DFT results

body-centered cubic K by r²SCAN => electron-phonon mass enhancement parameter λ 0.099, electron mean free path λ (300 K) 68.07 nm [experiment: electron–phonon coupling constant = 0.13 (empirical, from tunnelling, Tc and specific heat)]
rock-salt ScS (space group Fm-3m, no. 225) by r²SCAN (remark: doubtful) => electron-phonon mass enhancement parameter λ 0.919 [experiment: electron–phonon coupling constant = 0.61 (rocksalt, ceramic, by McMillan's formula, specific heat with McMillan formula)]
δ-HfN, pressure: 10 GPa by r²SCAN => electron-phonon mass enhancement parameter λ 0.874, electron mean free path λ (300 K) 5.059 nm
L12 ScGa3 (space group Pm-3m, no. 221) by PBEsol (remark: doubtful) => electron-phonon mass enhancement parameter λ 0.591 [experiment: electron–phonon coupling constant = 0.45 (by McMillan's formula, inverted McMillan formula from Tc and the Debye temperature)]